First-principles data

Within r²SCAN+rVV10, a film of Ni3Sn4(100) on PrB6(111) is found to have a minimum interfacial distance of 1.93 Å.
Ba3Au4Sb2 [C2/m] was studied in r²SCAN+rVV10, where its density of states at the Fermi level equals 0.25 per eV per atom.
Within DFT-r2SCAN, O12 P3 Ti2 Tl1 [R-3c] (calculated at 300 K) is found to have a 100 × F_cubic/F_harmonic at classical thermal displacements of 13.
Within DFT-r2SCAN, Ag1 Ba3 Bi1 O6 [R-3c] is found to have a conduction-band Fröhlich electron–phonon coupling constant of 2.13, a polaronic binding energy of a conduction electron of 101 meV, a conduction-band polaron mass of 0.74 m0, a Fröhlich electron-phonon coupling parameter for holes of 6.35 and an average ħω_LO of 46 meV.
Within r²SCAN+rVV10, Ag1 Au2 Ta1 Te4 [Pma2] is found to have a volume per atom of 31 A^3/atom.
Within DFT-r2SCAN, Cu5 In2 Ni1 [P4/mmm] is found to have an In 5p electron count per atom (filled states) of 2.8 and a centre of gravity of the occupied In 5p states with respect to the Fermi energy of -3.86 eV.
SrAgGe2O6 [C2/c] was studied in r²SCAN shifted to the HSE06 gap, where its refractive index extrapolated to infinite wavelength equals 1.93, its ε_inf equals 3.72, its refractive index n (λ = 589 nm) equals 2.67, its double refraction at long wavelengths equals 0.195, its birefringence value (Δn) at λ = 589 nm equals 0.888 and its photon energy at which the direct absorption coefficient reaches 1 μm⁻¹ equals 2.02 eV.
molybdenum tetraphosphide [C2/c] was studied in DFT-PBEsol, where its volume per atom equals 16 A^3/atom.
Within r²SCAN+rVV10, CdS [R3m] (remark: without LO-TO splitting) is found to have a highest optical phonon frequency at Γ of 300 1/cm. Measurements on CdS (F-43m) find a highest zone-centre phonon of 246 cm⁻¹ (film, 4.1 nm, 100 K, in situ resonant Raman).
Within r²SCAN+rVV10, Nb3 Ni1 S6 [P6322] is found to have a computed E_g of 0.0 eV. Measurements on it find a band gap of 0 eV (metallic, no gap).
Within GFN1-xTB (tight binding), Ge3 Si2 [R3m] is found to have a volume per atom of 23 A^3/atom.
Cu1 O2 Pb1 [Cmmm] was studied in N12, where its volume per atom equals 14 A^3/atom.